Simulation summary

At the PBEsol level, RuCo6Ag3 (P3m1) (ε_[1-100] = +1.2%, uniaxial) shows a volume of 12.7 Å³ per atom.

According to r2SCAN, PbOs(PO4)2 (C2/m) has a volume of 13.2 Å³ per atom.

According to r2SCAN, CrPd9Zn2 (P4/mmm) has a volume of 14.6 Å³ per atom.

Experiment gives Sr2Pb2CuFeO6 (Pnc2) a volume of 15.34 Å³/atom (diffraction). At the r²SCAN+U level, Sr2Pb2CuFeO6 (Pnc2) shows a volume of 15.5 Å³ per atom.

According to PBEsol, RuCuAl4 (R-3m) has a volume of 16.2 Å³ per atom.

According to CHGNet 0.3.0+D3(BJ) (machine-learned potential), OsHBr2Cl4 (C2/m) has a volume of 24.4 Å³ per atom.

At the r2SCAN level, Y2Fe5Ni3B2 (P6mm) shows a volume of 12.9 Å³ per atom.

At the r²SCAN+rVV10 level, Ba2PdHO2 (Immm) shows a volume of 16.9 Å³ per atom.

At the r2SCAN level, Ca5InGa2 (I4/mcm) shows a volume of 30.4 Å³ per atom.

At the r2SCAN level, La7Ru2Ge2 (Imm2) shows a volume of 28.5 Å³ per atom.

According to r2SCAN, ThOs2P2 (Pnma) has a volume of 16.6 Å³ per atom.

At the r2SCAN level, LaCuGaGe2 (I-4m2) shows a volume of 19.5 Å³ per atom.

Experimentally, unstrained BN (F-43m) has a volume of 5.91 Å³/atom (diffraction). According to r2SCAN, boron nitride (BN) (F-43m) (ε_[111] = +1.2%, uniaxial) has a volume of 6.0 Å³ per atom.

According to r²SCAN0+SOC, Na2CdSiSeTe3 (Cm) has a volume of 30.9 Å³ per atom.

At the PBEsol level, SnSiO4 (Cmmm) (ε_[001] = +2%, uniaxial) shows a volume of 10.0 Å³ per atom.

According to r²SCAN+U, GdBi3Cr4O12 (Pm) has a volume of 11.6 Å³ per atom.

According to r2SCAN, Ca2CuNiN2 (Pmmm) has a volume of 14.9 Å³ per atom.

According to PET-OMAD-S (machine-learned potential), BaNbSb2 (R-3m) has a volume of 28.8 Å³ per atom.

At the r2SCAN level, RhPdGa2 (P4/mmm) shows a volume of 14.1 Å³ per atom.

According to r2SCAN, SrAg5Bi3 (P-3) has a volume of 26.6 Å³ per atom.

According to r²SCAN+U, NaVSO3F4 (P21/m) has a volume of 15.1 Å³ per atom.

At the r²SCAN+rVV10 level, struvite-type RbMgAsO4·6H2O shows a volume of 9.6 Å³ per atom.

According to PET-OMat-S (machine-learned potential), WIr2Cu (I4/mmm) has a volume of 14.3 Å³ per atom.

Experimentally, C3H3NO2S2 (P21/c) has a volume of 12.61 Å³/atom (293 K, diffraction). According to r²SCAN+rVV10, C3H3NO2S2 (P21/c) has a volume of 11.7 Å³ per atom.